Simulation summary

| Compound | Space group | Case | Method | Result | expt. |
|---|---|---|---|---|---|
| monoclinic Bi₂CuO₇S | C2/c | - | r2SCAN+U | closest S–O contact distance 1.48 Å; closest Cu–O contact distance 1.96 Å; closest Bi–O contact distance 2.24 Å | - |
| monoclinic InLaGeS₄ | P2₁ | - | r2SCAN with spin–orbit coupling | undoped Seebeck coefficient at 900 K in the density-of-states scattering model 259 μV K⁻¹ | - |
| orthorhombic MnBeCsSe₃ | Cmcm | - | DFT-HSE06 | theoretical spin-resolved band gap (one channel) 2.91 eV | - |
| hexagonal Bi₂Ge₃O₉ | P6₃/m | Sb substitutional on Ge | r2SCAN with HSE06 band edges | no-phonon line energy for electron trapping by the defect in charge state 0 2.33 eV; structural relaxation energy after a defect of charge 0 captures an electron 1.32 eV; average vibrational quantum for electron capture by a centre of charge 0 52 meV; lower bound on the Huang–Rhys factor S for electron capture in charge state 0 25.5; classical barrier for nonradiative electron capture in the 0 charge state 0.19 eV; luminescence peak if a centre of charge 0 captures an electron radiatively 1.01 eV | - |
| Ti3Nb2Ge3 | P63/mcm | (0001) surface | DFT-r2SCAN | surface energy 1.89 J/m² | - |
| tetragonal Zn₂RuSc | I4/mmm | - | DFT-r2SCAN | single-crystal elastic constant C11 172 GPa; single-crystal elastic constant C12 137 GPa; single-crystal elastic constant C13 109 GPa; single-crystal elastic constant C33 180 GPa; single-crystal elastic constant C44 94.8 GPa; single-crystal elastic constant C66 47.1 GPa | - |
| L21 InAg₂Nd | - | - | DFT-r2SCAN | superconducting gap parameter Δ without local 4f moments 0.037 meV; London penetration depth in the absence of 4f moments 53 nm; superconducting coherence length without 4f magnetic moments 2800 nm; phonon-enhanced Sommerfeld coefficient 4.6 mJ/(K² mol of formula units); total density of states at EF (spin up + spin down) 0.34 per eV per atom; ħω_p 4.5 eV | - |
| rhombohedral RuLaBa₂O₆ | R3̄ | uniaxial strain ∥ [11̄00]: +0.8% | DFT-HSE06 | magnetic moment 0.30 Bohr magnetons per atom | - |
| monoclinic Ti₄Hf₂GaBiO₁₆ | P2 | - | G0W0 with spin-orbit coupling | theoretical band gap 3.30 eV | - |
| rhombohedral MnZnBi₂O₆ | R3 | at a temperature of 300 K | r2SCAN+U | lattice thermal conductivity along the a axis within a single 100 nm grain 2.1 W/m-K; lattice thermal conductivity along the b axis within a single 100 nm grain 2.1 W/m-K; phonon thermal conductivity in the c direction inside one 100 nm grain 1.9 W/m-K | - |
| Ca4Ti4O11 | P1 | (100) surface, ending in 2 O over O | DFT-r2SCAN | work function φ 3.61 eV | - |
| rhombohedral elemental manganese | R3̄m | biaxial ε∥ = -2%, (0001) plane | DFT-PBEsol | average volume per atom 10.0 Å³/atom | unstrained Mn (I-43m): volume 12.20 Å³/atom (diffraction) |
| zircon lutetium vanadate | - | N substitutional on O, optimal growth conditions for forming the defect | r2SCAN with HSE06 band edges | E_form (EF at midgap) 3.02 eV | - |
| cubic Al₄NiCo₃ | Im3̄m | - | PBEsol+DMFT | highest long-lived on-site d-electron moment in the paramagnetic (PM) phase 0.239 μB; maximum short-time (τ = 0) d-shell moment 1.326 μB; QP mass enhancement 1.478 | - |
| Mg2AsN3 | Cmc21 | interstitial Na | r2SCAN, against HSE06's band edges | depth of the donor charge transition level from the CBM 0.70 eV; acceptor ionisation energy (EA − EV) 3.45 eV; depth of the defect's deepest level from the nearer band edge 0.70 eV | - |
| tetragonal TaCu₂AgS₄ | P4̄2m | at a temperature of 600 K | DFT-r2SCAN | phonon frequency below which 50% of the heat is carried 25 cm⁻¹; phonon frequency below which 90% of the heat is carried 69 cm⁻¹ | - |